Computed values

K2AlO2F (P-3m1) by DFT-HSE06 (remark: without LO-TO splitting) => maximum zone-center phonon frequency (no LO-TO splitting) 679 1/cm
InAlTe3 (R3c) by PET-OMAD-S (machine-learned potential) (remark: without LO-TO splitting) => maximum zone-center phonon frequency (no LO-TO splitting) 247 1/cm
ZrPtCoZn (I-4m2) by HSEsol (remark: without LO-TO splitting) => maximum zone-center phonon frequency (no LO-TO splitting) 223 1/cm
BaAgZn2Ga (Imm2) by MACE-MPA-0 (machine-learned potential) (remark: without LO-TO splitting) => maximum zone-center phonon frequency (no LO-TO splitting) 144 1/cm
Sr2Ni3 (P-3m1) by DFT-HSE06 (remark: without LO-TO splitting) => maximum zone-center phonon frequency (no LO-TO splitting) 259 1/cm
Cd2Zn3Al (R-3m) by PET-MAD-S 1.6 (machine-learned potential) (remark: without LO-TO splitting) => maximum zone-center phonon frequency (no LO-TO splitting) 304 1/cm
ordered Ag2Si0.5Ge0.5Se3 (Cm), keeping the Ag4SiGeS6 lattice by DFT-r2SCAN (remark: without LO-TO splitting) => maximum zone-center phonon frequency (no LO-TO splitting) 505 1/cm
rock-salt indium(III) phosphide, ε_[111] = -2.25%, uniaxial by DFT-PBEsol (remark: without LO-TO splitting) => maximum zone-center phonon frequency (no LO-TO splitting) 179 1/cm; vs expt.: unstrained InP (zinc blende (B3), F-43m): highest zone-centre phonon 306.9 cm⁻¹ (confocal micro-Raman)
MoZr2C3 (P3m1) by PET-OMat-S (machine-learned potential) (remark: without LO-TO splitting) => maximum zone-center phonon frequency (no LO-TO splitting) 640 1/cm
SrPb2O2Se (P21/m) by DFT-r2SCAN (remark: without LO-TO splitting) => maximum zone-center phonon frequency (no LO-TO splitting) 522 1/cm
GeVTe3 (R-3) by r²SCAN+rVV10 (remark: without LO-TO splitting) => maximum zone-center phonon frequency (no LO-TO splitting) 289 1/cm
RbCrF6 (R-3), (0001) plane strained biaxially by -2.4% by MACE-MPA-0 (machine-learned potential) (remark: without LO-TO splitting) => maximum zone-center phonon frequency (no LO-TO splitting) 572 1/cm
InAl2NSb2 (Cm) by PET-OMat-S (machine-learned potential) (remark: without LO-TO splitting) => maximum zone-center phonon frequency (no LO-TO splitting) 786 1/cm
Li2AuCuTe2 (P-6m2) by DFT-PBEsol (remark: without LO-TO splitting) => maximum zone-center phonon frequency (no LO-TO splitting) 276 1/cm
AgZn2InS4 (I-42m) by DFT-PBEsol (remark: without LO-TO splitting) => maximum zone-center phonon frequency (no LO-TO splitting) 331 1/cm
TaIr7 (Fm-3m) by SevenNet-0 (machine-learned potential) (remark: without LO-TO splitting) => maximum zone-center phonon frequency (no LO-TO splitting) 131 1/cm
TiV (Imma) by PET-OMat-S (machine-learned potential) (remark: without LO-TO splitting) => maximum zone-center phonon frequency (no LO-TO splitting) 275 1/cm
ordered Hg0.25Zn0.75S (P-43m) by DFT-r2SCAN (remark: without LO-TO splitting) => maximum zone-center phonon frequency (no LO-TO splitting) 318 1/cm
TiNbO4 (I-4m2), +2% uniaxial strain along [001] by DFT-r2SCAN (remark: without LO-TO splitting) => maximum zone-center phonon frequency (no LO-TO splitting) 633 1/cm
RbNi(CN)2Br (I4/mmm) by DFT-r2SCAN (remark: has imaginary modes; without LO-TO splitting) => maximum zone-center phonon frequency (no LO-TO splitting) 2233 1/cm
CsGaCdBr6 (P312), keeping the CsScCdBr6 lattice by DFT-r2SCAN (remark: without LO-TO splitting) => maximum zone-center phonon frequency (no LO-TO splitting) 192 1/cm
ScPtAl (Pnma) by DFT-r2SCAN (remark: without LO-TO splitting) => maximum zone-center phonon frequency (no LO-TO splitting) 342 1/cm
In5P2As3 (I-4m2) by DFT-r2SCAN (remark: without LO-TO splitting) => maximum zone-center phonon frequency (no LO-TO splitting) 316 1/cm
KLaAg2I6 (R3) by PET-OMAD-S+D3(BJ) (machine-learned potential) (remark: without LO-TO splitting) => maximum zone-center phonon frequency (no LO-TO splitting) 137 1/cm
Zr2Co (I4/mmm) by DFT-r2SCAN (remark: without LO-TO splitting) => maximum zone-center phonon frequency (no LO-TO splitting) 228 1/cm
BiMoN3 (Pmc21) by PET-OMat-S+D3(BJ) (machine-learned potential) (remark: without LO-TO splitting) => maximum zone-center phonon frequency (no LO-TO splitting) 932 1/cm
AgAu2TeSe3I (Cm), under uniaxial strain of +3% in the [001] direction, other dimensions fixed by PET-OMAD-S (machine-learned potential) (remark: without LO-TO splitting) => maximum zone-center phonon frequency (no LO-TO splitting) 210 1/cm
LuAgF4 (P4/mmm) by DFT-PBEsol (remark: without LO-TO splitting) => maximum zone-center phonon frequency (no LO-TO splitting) 426 1/cm
Sr2AuP (Fm-3m) by PET-MAD-S 1.6 (machine-learned potential) (remark: without LO-TO splitting) => maximum zone-center phonon frequency (no LO-TO splitting) 159 1/cm
LaMoN3 (Pmc21), ε_[010] = -1.6%, uniaxial by DFT-r2SCAN (remark: without LO-TO splitting) => maximum zone-center phonon frequency (no LO-TO splitting) 937 1/cm
hexagonal vanadium diboride by N12 (remark: without LO-TO splitting) => maximum zone-center phonon frequency (no LO-TO splitting) 923 1/cm
IGZO (R3m), ε_[1-100] = +0.75%, uniaxial by DFT-r2SCAN (remark: without LO-TO splitting) => maximum zone-center phonon frequency (no LO-TO splitting) 648 1/cm